Cu$_2$HfTeSe$_2$ [C2/m, No. 12] was studied in HSE06, where its calculated VBM–CBM gap equals 0.75 eV.

CaMn$_3$(CO$_3$)$_4$ [R32, No. 155] was studied in HSE06, where its calculated VBM–CBM gap equals 5.15 eV.

Within HSE06, C$_3$H$_2$F$_3$N$_3$S [P2$_1$/c, No. 14] is found to have a calculated VBM–CBM gap of 4.25 eV.

YPd$_2$As$_2$ [P$\bar{3}$m1, No. 164] (lattice fixed to that of YCu$_2$As$_2$) was studied in r2SCAN, where its calculated VBM–CBM gap equals 0.00 eV.

CeY2Cd9 [Immm] was studied in PBEsol, where its calculated VBM–CBM gap equals 0.00 eV.

Within r2SCAN, a (0 1 0) slab of Rb$_2$SrSn$_2$Se$_4$ [C2/m, No. 12] (6.3 Å thin film) is found to have a calculated VBM–CBM gap of 1.93 eV.

Within HSE06, HgW$_6$O$_{18}$ [P6, No. 168] is found to have a calculated VBM–CBM gap of 1.09 eV.

Sr$_5$Ga$_6$O$_{14}$ [P2$_1$/c, No. 14] was studied in r2SCAN, where its calculated VBM–CBM gap equals 3.70 eV.

Within TPSSh, WSn2S4Se2 [P-6m2] (remark: doubtful: the step to a band edge, which was taken from another method's bands, may not hold here) is found to have a calculated VBM–CBM gap of 0.36 eV.

In the lab, InAs (wurtzite, P63mc) shows a band gap of 0.48 eV (nanostructure, 10 K, polarized photocurrent spectroscopy). 2H-InAs (biaxially strained by +1.6% in the (10$\bar{1}$0) plane) was studied in HSE06, where its calculated VBM–CBM gap equals 0.26 eV.

Within GW (G0W0 from r2SCAN), V2Si2O7 [P-1] is found to have a calculated VBM–CBM gap of 2.60 eV.

As measured, LaZn11 (I41/amd) has a band gap of 0 eV (a metal, no gap). LaZn$_{11}$ [I4$_1$/amd, No. 141] was studied in r2SCAN, where its calculated VBM–CBM gap equals 0.00 eV.

Within HSE06, AcNiIrO$_6$ [P312, No. 149] is found to have a calculated VBM–CBM gap of 1.71 eV.

Within r2SCAN, Sc$_2$Tc$_2$C$_3$ [C2/m, No. 12] is found to have a calculated VBM–CBM gap of 0.00 eV.

Within HSE06, Ta$_2$Fe$_3$Si [P6$_3$/mmc, No. 194] is found to have a calculated VBM–CBM gap of 0.00 eV.

Hf3IrC [Cmcm] was studied in r2SCAN, where its calculated VBM–CBM gap equals 0.00 eV.

Within HSE06, Li6Br2ICl3 [P1] is found to have a calculated VBM–CBM gap of 5.86 eV.

Ca$_5$GeSe$_6$ [C2/m, No. 12] was studied in r2SCAN+rVV10, where its calculated VBM–CBM gap equals 2.48 eV.

The (010) surface of MgCdSSe [Pm] (6.2 Å film) was studied in HSE06, where its calculated VBM–CBM gap equals 3.16 eV.

Measurements on Zr5Sn3 (P63/mcm) find a band gap of 0 eV (a metal, no gap). Zr$_5$Sn$_3$ [P6$_3$/mcm, No. 193] was studied in r2SCAN, where its calculated VBM–CBM gap equals 0.00 eV.

Within GW (G0W0 from PBE), Zn$_3$S$_2$Se [P3m1, No. 156] is found to have a calculated VBM–CBM gap of 2.70 eV.

The (100) surface of BaAuZnGa2 [I-4m2] (6.9 Å film) was studied in PBEsol+D3(BJ), where its calculated VBM–CBM gap equals 0.00 eV.

As measured, Ba2N (R-3m) has a band gap of 0 eV (metallic, no gap). Ba$_2$N [P$\bar{3}$m1, No. 164] was studied in r2SCAN+rVV10, where its calculated VBM–CBM gap equals 0.00 eV.

Within vdW-DF2, Cd$_2$Hg$_2$ZnS$_5$ [Cm, No. 8] (remark: doubtful: the gap is so narrow that the bands may be crossed or inverted) is found to have a calculated VBM–CBM gap of 0.07 eV.

Within PBEsol, Hf$_4$AgZnN$_2$ [P$\bar{6}$m2, No. 187] is found to have a calculated VBM–CBM gap of 0.00 eV.

CsNaMg$_2$Sb$_2$ [P4mm, No. 99] was studied in HSE06, where its calculated VBM–CBM gap equals 1.42 eV.

CaLaMgAg [P4mm, No. 99] was studied in r2SCAN, where its calculated VBM–CBM gap equals 0.00 eV.

CaH$_2$S$_2$ [P$\bar{3}$m1, No. 164] was studied in HSE06, where its calculated VBM–CBM gap equals 4.57 eV.

Within GW (G0W0 from r2SCAN), MoMnCl$_5$ [C2/c, No. 15] is found to have a calculated VBM–CBM gap of 3.12 eV.

Within WC, MgZr$_2$Ti [P4/mmm, No. 123] is found to have a calculated VBM–CBM gap of 0.00 eV.

CaMgSeS [Amm2, No. 38] (uniaxial strain ∥ [010]: -2.4%) was studied in r2SCANh, where its calculated VBM–CBM gap equals 3.77 eV.

Within r2SCAN, TiPd$_8$Sb$_2$ [Immm, No. 71] is found to have a calculated VBM–CBM gap of 0.00 eV.